Computed values

According to r²SCAN, Mn$_3$Zr$_2$Ge (space group C2/m) has a Zr 4d electron count per atom (filled states) of 3.2, an occupied Zr 4d band center relative to the Fermi level of -1.75 eV, a Mn 3d electron count per atom (filled states) of 5.6, an occupied Mn 3d band center relative to the Fermi level of -2.77 eV, a Ge 4s electron count per atom (filled states) of 1.4 and an occupied Ge 4s band center relative to the Fermi level of -9.39 eV.
At the r²SCAN level, Ca2AgSi2 (space group C2/m) shows a bare conduction-electron plasma energy E$_p$ of 3.17 eV, a smallest principal Drude plasma energy ħω_p of 2.23 eV, a lowest volume plasmon energy E$_p$ of 13.39 eV, a solar energy absorption of an opaque layer of 57 %, a visible transmittance T$_{vis}$ at a film thickness of 10 nm of 31 % and a spectral width of the hyperbolic regime of 0.05 eV.
At the r²SCAN level, the (1 0 0) face of BiPd$_7$Te$_2$ (space group I4/mmm) (8.7 Å film) shows an avg. NN distance r$_{NN}$ of 2.657 Å, a z$_{max}$ − z$_{min}$ of the slab's atomic positions of 7.779 Å and a minimum atomic pair distance r$_{min}$ of 2.605 Å.
According to r2SCAN+rVV10 with HSE06 band edges, CdSe(110) (F$\bar{4}$3m)/SnTe(110) (Fm$\bar{3}$m) has a VBM of CdSe relative to SnTe of -1.56 eV and a CBM of CdSe relative to SnTe of -0.422 eV.
According to r2SCAN+rVV10, C5H16N2O11S2U (space group P-1) has an elastic constant C$_{44}$ of 21.8 GPa, an elastic constant C$_{55}$ of 18.1 GPa, an elastic constant C$_{66}$ of 11.0 GPa, an elastic constant C$_{14}$ of 4.8 GPa, an elastic constant C$_{15}$ of 0.7 GPa and an elastic constant C$_{16}$ of 1.3 GPa.
According to PBE0, L12 Pt$_3$Lu (space group Pm$\bar{3}$m) has a V/N of 16.6 Å³/atom. As measured, it has a volume of 16.33 Å³/atom (diffraction).
At the r2SCAN+rVV10 level, PaNaCl$_6$ (space group R$\bar{3}$) shows an energy spacing of the two uppermost valence bands of 0.00 eV.
At the r²SCAN level, Mg30CdZnO32 (space group P4/mmm) shows an electric field gradient V$_{zz}$ at Cd of 1.03 ×10²¹ V/m², an EFG asymmetry parameter η at the Cd site of 0.00, an electric field gradient V$_{zz}$ at Zn of -5.10 ×10²¹ V/m², an EFG asymmetry parameter η at the Zn site of 0.00, a magnitude of the Zn quadrupole coupling constant of 15.0 MHz and a highest Zn NQR frequency of 4.51 MHz.
At the r²SCAN level, BaMg2AuZn (space group I4mm) shows a calculated band gap E$_g$ of 0.00 eV.
At the HSE06 level, the (1 0 0) face of BaS$_3$ (space group Aea2) (10.3 Å film) shows a surface ionization energy of 4.88 eV.
According to DD-RSH-CAM, lithium at the zinc position in ordered Mg$_{0.5}$Zn$_{0.5}$Se (space group P$\bar{4}$m2) (remark: further charges may be stable) has a trap level E$_t$ − E$_v$ (+/-) of 0.83 eV and a trap depth E$_c$ − E$_t$ (+/-) of 2.90 eV.
According to r²SCAN, an isolated Al impurity in D03 W$_3$Ta (remark: it replaces W; with a chemical potential of -0.03 eV for the replaced atom) has an enthalpy of solution from the pure element of 0.45 eV.